| Crystal | Symmetry | System | Method | Remark | Result | experimental value |
|---|---|---|---|---|---|---|
| ScSiTe<sub>3</sub> | P-31m, trigonal | substitutional fluorine impurity at the tellurium site, under the most favorable growth conditions for the defect | r2SCAN+rVV10 with HSE06 band edges | - | formation energy (charge +1, Fermi level at VBM) 0.93 eV; formation energy (charge -1, Fermi level at VBM) 2.85 eV | - |
| K<sub>10</sub>Zn<sub>4</sub>Ge<sub>4</sub>Se<sub>3</sub>S<sub>14</sub> | I-4m2, tetragonal | temperature: 300 | r²SCAN | - | largest eigenvalue of κ<sub>lat</sub> (r2SCAN, phonon BTE, T = 300 K) 0.39 W/m·K; average lattice thermal conductivity κ<sub>L</sub> at 300 K without isotope scattering (Boltzmann transport equation, r2SCAN) 0.38 W/m·K; four-phonon contribution to the total scattering rate of heat-carrying phonons at 300 K (BTE, r2SCAN) 12.6 %; thermal-conductivity-weighted median phonon mean free path at 300 K from r2SCAN BTE calculations 12.4 nm; BTE-calculated LTC along the a axis at 300 K using r2SCAN 0.37 W/m·K; lattice thermal conductivity along the b axis at 300 K (BTE, r2SCAN) 0.37 W/m·K | - |
| ThSe(100) [Fm-3m] on SrTiO<sub>3</sub>(100) [Pm-3m] | - | - | r2SCAN+rVV10 with HSE06 band edges | this method failed a lab check: a barrier's change between two metals on one substrate | Schottky barrier to the conduction band 0.10 eV; Schottky barrier to the valence band 3.23 eV | - |
| RbNaS | P4/nmm, tetragonal | sulfur interstitial, under the most favorable growth conditions for the defect | r2SCAN+rVV10 with HSE06 band edges | - | formation energy (charge +2, Fermi level at VBM) 0.60 eV; formation energy (charge +1, Fermi level at VBM) 0.62 eV; formation energy (charge 0, Fermi level at VBM) 0.88 eV; formation energy (charge -1, Fermi level at VBM) 4.38 eV; formation energy (charge -2, Fermi level at VBM) 7.54 eV | - |
| Mg<sub>4</sub>Pd<sub>2</sub>Ag | R-3m, rhombohedral | - | r²SCAN | - | wavelength of the dip in R(λ) 430 nm; reflectance at the local minimum of the reflection spectrum 53 % | - |
| C<sub>7</sub>H<sub>15</sub>NO<sub>5</sub> | P2<sub>1</sub>, monoclinic | - | r2SCAN+rVV10 | - | mean Bader atomic volume of carbon 6.8 Å3; mean Bader atomic volume of hydrogen 4.2 Å3; mean Bader atomic volume of oxygen 16.1 Å3; mean Bader atomic volume of nitrogen 10.3 Å3 | - |
| La<sub>23</sub>RuO<sub>24</sub>(O<sub>2</sub>)<sub>12</sub> | Pm, monoclinic | - | r²SCAN | - | crystallographic density D<sub>x</sub> 6.09 g/cm^3; formation energy with respect to competing phases 68 meV per atom; E<sub>coh</sub> per atom 6.24 eV per atom | - |
| rock-salt LaN | Fm-3m | - | r2SCAN+SOC | The undoped crystal's own electrons and holes change the coefficient by 10 μV/K or more up to 10¹⁹ per cm³ at 300 K, up to 10²⁰ at 600 K and up to 10²⁰ at 900 K, and the second set's often at heavier doping and lower temperature too. Those values, of which some even have their sign reversed, hang on the gap, and on giving electrons and holes the same relaxation time. r2SCAN usually makes a gap too narrow. HSE06 gives these bands a gap of 0.65 eV | intrinsic Seebeck coefficient at 300 K with DOS scattering -231 μV/K; intrinsic Seebeck coefficient at 600 K with DOS scattering -158 μV/K; intrinsic Seebeck coefficient at 900 K with DOS scattering -134 μV/K | - |
| Li8TaNb7O24 | R3 | Ti on Ta's site, in the growth that favours it most | r2SCAN with HSE06 band edges | further charges may be stable | midgap formation energy 0.52 eV | - |
| NbNi2Al5 | I4/mmm | - | HISS | - | mean density of states in a window of roughly ±0.2 eV centred on E<sub>F</sub> 0.170 states/eV per atom | - |
| NH<sub>4</sub>MnPO<sub>4</sub>·H<sub>2</sub>O | Pnma, orthorhombic | - | r2SCAN+U+rVV10 | - | V<sub>zz</sub>(N) 1.05 ×10²¹ V/m²; η<sub>Q</sub>(N) 0.80; absolute value of the nuclear quadrupole coupling constant of nitrogen 0.520 MHz; highest nuclear quadrupole resonance frequency of nitrogen 0.494 MHz; V<sub>zz</sub>(Mn) 0.92 ×10²¹ V/m²; η<sub>Q</sub>(Mn) 0.92 | - |
| NbPd<sub>6</sub>Al | P4/mmm, tetragonal | - | RPBE | −0.04 eV on another face | H adsorption energy (RPBE) -0.52 eV | - |
| Y<sub>2</sub>FeC<sub>2</sub> | C2/m, monoclinic | (001) plane strained biaxially by -1.5% | GGA-PBEsol | - | mean density of states in a window of roughly ±0.2 eV centred on E<sub>F</sub> 0.599 states/eV per atom; spin polarization near the Fermi level 10.83 %; maximum spin magnetic moment on a single atom 0.589 Bohr magnetons; strain-induced change in total energy 6.016 meV per atom; average in-plane stress (tensile positive) -4.154 GPa | - |
| TlScF<sub>4</sub> | C2/c, monoclinic | neutral thallium vacancy, Tl-rich chemical potentials | r²SCAN | - | unrelaxed defect formation energy 4.28 eV; change in net magnetisation 1 Bohr magnetons | - |
| Ca2Ir3Al9 | C2/c | - | r²SCAN | - | calculated fundamental gap including spin–orbit effects 0.00 eV | - |
| Cd<sub>2</sub>Hg<sub>2</sub>SeTe<sub>3</sub> | R3m, rhombohedral | - | B3PW91 | - | calculated band gap 0.56 eV | - |
| glassy B<sub>15</sub>Si<sub>85</sub> (mass density 2.456 g cm⁻³) | - | - | r2SCAN+rVV10 | a learned potential made the glass | specific heat capacity in the harmonic approximation at 100 K 0.301 J/g·K; specific heat capacity in the harmonic approximation at 150 K 0.471 J/g·K; specific heat capacity in the harmonic approximation at 200 K 0.601 J/g·K; specific heat capacity in the harmonic approximation at 250 K 0.693 J/g·K; specific heat capacity in the harmonic approximation at 300 K 0.758 J/g·K; specific heat capacity in the harmonic approximation at 400 K 0.839 J/g·K | - |
| FeZnSn<sub>2</sub>O<sub>6</sub> | R3, rhombohedral | - | r²SCAN | - | lattice constant a 5.326 angstrom; c-axis lattice parameter 14.13 angstrom; crystallographic density D<sub>x</sub> 6.527 g/cm^3; mean nearest-neighbor separation 2.044 angstrom | - |
| BaSb<sub>2</sub>Xe<sub>5</sub>F<sub>22</sub> | Fmmm, orthorhombic | Mössbauer signal from 121Sb nuclei | r²SCAN | - | Sb IS vs. InSb 10.03 mm/s; nuclear quadrupole coupling constant of antimony -1.81 mm/s; V<sub>zz</sub>(Sb) 4.13 ×10²¹ V/m²; η<sub>Q</sub>(Sb) 0.06 | - |
| AgInSe<sub>2</sub>(110) [I-42d] on a La<sub>2</sub>O<sub>2</sub>Se(0001) [P-3m1] substrate | - | - | r2SCAN+rVV10 | - | work of separation 0.615 J/m^2; minimum interfacial distance 2.07 angstrom; interface dipole potential step ΔV 1.31 eV | - |
| K3Ho3US8 | R-3m | - | r2SCAN+rVV10 shifted to the HSE06 gap | - | n<sub>⊥c</sub> (λ = 589 nm) 2.18; refractive index n in the crystallographic c direction at λ = 589 nm 2.02 | - |
| MnVO<sub>2</sub> (10-14) surface | R-3m, rhombohedral | - | r2SCAN+U | - | E<sub>surf</sub> 1.05 J/m^2 | - |
| Tl3Ce2NpSe6 | C2/m | - | r2SCAN+rVV10 | - | ΔE<sub>hull</sub> 0.0 meV per atom; E<sub>coh</sub> per atom 4.58 eV per atom; crystallographic density D<sub>x</sub> 7.23 g/cm^3; formation enthalpy with spin-orbit coupling -1.454 eV per atom | - |
| yttrium disilicide | P6/mmm, hexagonal | - | r2SCAN0 | - | average volume per atom 18.8 Å3/atom | volume 17.71 Å³/atom (diffraction) |